With r²SCAN, we obtain for trigonal Hf₂Ba₃SbO₉ [P3m1] a net magnetic moment of 0.0 μB/atom.
Calculations on hexagonal CuSr [P6₃/mmc] with r²SCAN yield a net magnetic moment of 0.0 μB/atom.
With r²SCAN, we obtain for trigonal TlNaO [P3m1] a net magnetic moment of 0.0 μB/atom.
With GGA-PBE, we obtain for rhombohedral BiCaBa₂O₆ [R-3] a net magnetic moment of 0.1 μB/atom.
With r2SCAN+rVV10, we obtain for tetragonal CuLuOTe [P4/nmm] a net magnetic moment of 0.0 μB/atom.
Calculations on monoclinic TiHgTl₂Se₄ [P2/m] with r2SCAN+rVV10 yield a net magnetic moment of 0.0 μB/atom.
With r2SCAN+rVV10, we obtain for rhombohedral Cd₃Te₄ [R-3m] a net magnetic moment of 0.0 μB/atom.
With r²SCAN, we obtain for monoclinic PbBa₂O₃ [C2] a net magnetic moment of 0.0 μB/atom.
Calculations on tetragonal MnCs₂Br₅ [P4/mmm] with r²SCAN yield a net magnetic moment of 0.0 μB/atom.
Calculations on orthorhombic NaClO4 [Cmcm] with GGA-PBE yield a net magnetic moment of 0.0 μB/atom.
Calculations on monoclinic metaboric acid (HBO₂) [Cc] with r2SCAN+D4 yield a net magnetic moment of 0.0 μB/atom.
With r2SCANh, we obtain for monoclinic NbLaBa₂O₆ [C2/m] a net magnetic moment of 0.0 μB/atom.
Calculations on MgTa2O6 [P-31m] with PBE0 yield a net magnetic moment of 0.0 μB/atom.
Calculations on cubic Ba₃GeO [Pm-3m] with r2SCAN+rVV10 yield a net magnetic moment of 0.0 μB/atom.
With r2SCAN+U, we obtain for orthorhombic iron monouranate (FeUO₄) [Pna2₁] (remark: the magnetic order is undecided) a net magnetic moment of 0.0 μB/atom.
Calculations on rhombohedral sodium aluminum hexafluoride (Na₃AlF₆) [R3] with GGA-PBEsol yield a net magnetic moment of 0.0 μB/atom.
With r2SCAN+U, we obtain for 12R-BaFeO3 [R-3m] a net magnetic moment of 0.5 μB/atom. In experiments on BaFeO3 (cubic perovskite, Pm-3m), the saturation moment per atom is 0.7 μB (powder, in a saturating field, magnetisation).
With r²SCAN, we obtain for NaCe2N3 [Immm] a net magnetic moment of 0.0 μB/atom.
Calculations on cubic Tc₂ScPa [Fm-3m] with r²SCAN yield a net magnetic moment of 0.0 μB/atom.
Calculations on tetragonal Ga₂Rh₂La [P4/nmm] with r2SCAN+rVV10 yield a net magnetic moment of 0.0 μB/atom.
Calculations on monoclinic FeCuF₆ [P2₁/c] with r²SCAN yield a net magnetic moment of 0.4 μB/atom.
With r²SCAN, we obtain for tetragonal LaPbSe [P4/nmm] a net magnetic moment of 0.0 μB/atom.
Calculations on orthorhombic KRbP₃ [Fmmm] with r²SCAN yield a net magnetic moment of 0.0 μB/atom.
Calculations on distorted infinite-layer FeCaO₂ with HSE yield a net magnetic moment of 0.0 μB/atom.
Calculations on tetragonal UThCl₈ [I-4] with r2SCAN+U (remark: the magnetic order is undecided) yield a net magnetic moment of 0.2 μB/atom.
Calculations on zincblende mercury(II) telluride with r2SCAN+rVV10 yield a net magnetic moment of 0.0 μB/atom.
With r²SCAN, we obtain for monoclinic CrLi₃H₅ [Cm] a net magnetic moment of 0.0 μB/atom.
With GGA-PBEsol, we obtain for B27 iron monoboride (-1.6% biaxial strain in the (001) plane) a net magnetic moment of 0.6 μB/atom. Measurements on unstrained FeB (Pnma) find a saturation moment per atom of 0.56 μB (extrapolated to 0 K).
With GGA-PBEsol, we obtain for tetragonal BeNiBaP₂ [I-4m2] a net magnetic moment of 0.0 μB/atom.
Calculations on cubic MnCaO₂ [Fd-3m] with r2SCAN+U yield a net magnetic moment of 0.0 μB/atom.
With GGA-PBE, we obtain for tetragonal PbPt₂Y₂ [P4/mbm] a net magnetic moment of 0.0 μB/atom.
Calculations on Hg3Te2I2 [I213] with r²SCAN yield a net magnetic moment of 0.0 μB/atom.